Computed values

## trigonal CHf$_3$N$_3$Zr [P3m1]
HSE results
remark: doubtful: it includes the strain energy of another functional's geometry
formation energy: -1.54 eV per atom

## K2NiF4-type barium orthostannate
LDA results
volume: 16.0 Å³ per atom
experiment: volume 16.17 Å³/atom (diffraction)

## trigonal CoO$_6$PdTe [P$\bar{3}$1c]
r2SCAN+U results
vibrational free energy (50 K): 74 meV/atom
vibrational free energy (100 K): 73 meV/atom
vibrational free energy (200 K): 66 meV/atom
vibrational free energy (298 K): 52 meV/atom
vibrational free energy (600 K): -24 meV/atom
vibrational free energy (1000 K): -180 meV/atom

## monoclinic HLiO$_6$P$_2$ [C2/c]
r²SCAN results
energy above hull: 18 meV/atom
cohesive energy: 4.93 eV/atom
density: 2.33 g/cm³

## orthorhombic magnesium indium oxide [Imma], 600 K
r²SCAN results
frequency below which heat is carried (50%): 58 cm-1
frequency below which heat is carried (90%): 165 cm-1

## monoclinic BaMo$_2$O$_{12}$P$_2$ [P2$_1$/c]
r²SCAN results
lattice thermal conductivity along a at 300 K by the Boltzmann equation in r2SCAN: 3.17 W/(m K)
lattice thermal conductivity along b at 300 K by the Boltzmann equation in r2SCAN: 1.83 W/(m K)
lattice thermal conductivity along c at 300 K by the Boltzmann equation in r2SCAN: 1.80 W/(m K)
free path beyond which half of the heat is carried at 300 K by the Boltzmann equation in r2SCAN: 13.9 nm
mean lattice thermal conductivity with one isotope of each element at 300 K by the Boltzmann equation in r2SCAN: 2.25 W/(m K)
share of the heat-carrying phonons' scattering that is by four-phonon collisions at 300 K by the Boltzmann equation in r2SCAN: 11.3 %

## Ti3Zn2Al [P4/mmm]
r²SCAN results
elastic constant (C11): 209 GPa
elastic constant (C12): 47.0 GPa
elastic constant (C13): 89.5 GPa
elastic constant (C33): 173 GPa
elastic constant (C44): 112 GPa
elastic constant (C66): 48.1 GPa

## yttrium francisite (ClCu$_3$O$_8$Se$_2$Y), 300 K
r²SCAN results
lattice thermal conductivity (a): 1.4 W/(m K)
lattice thermal conductivity (b): 1.5 W/(m K)
lattice thermal conductivity (c): 0.84 W/(m K)

## HfSi$_2$(010) contact on Si(001)
r²SCAN results
remark: an idealized interface; this method failed its lab check
electron barrier: 0.15 eV
hole barrier: 0.63 eV

## monoclinic Al$_3$Ge$_2$Sc$_2$ [C2/m]
r²SCAN results
bulk modulus: 94 GPa

## rhombohedral ordered Mg$_{0.2}$Hg$_{0.8}$Se [R3m], using the MgCd$_4$Se$_5$ cell parameters
PET-MAD-S 1.6 (machine-learned potential) results
lowest optical phonon at the zone centre (negative if imaginary): 16.64 cm⁻¹

## cubic CdDy$_2$Te$_4$ [Fd$\bar{3}$m]
r2SCAN+rVV10 results
mean phonon frequency: 98 cm-1
Debye temperature of the mean phonon frequency: 187 K
widest phonon gap: 6 cm-1
zero point energy: 18.2 meV/atom
isochoric specific heat at 298 K: 0.180 J/(g K)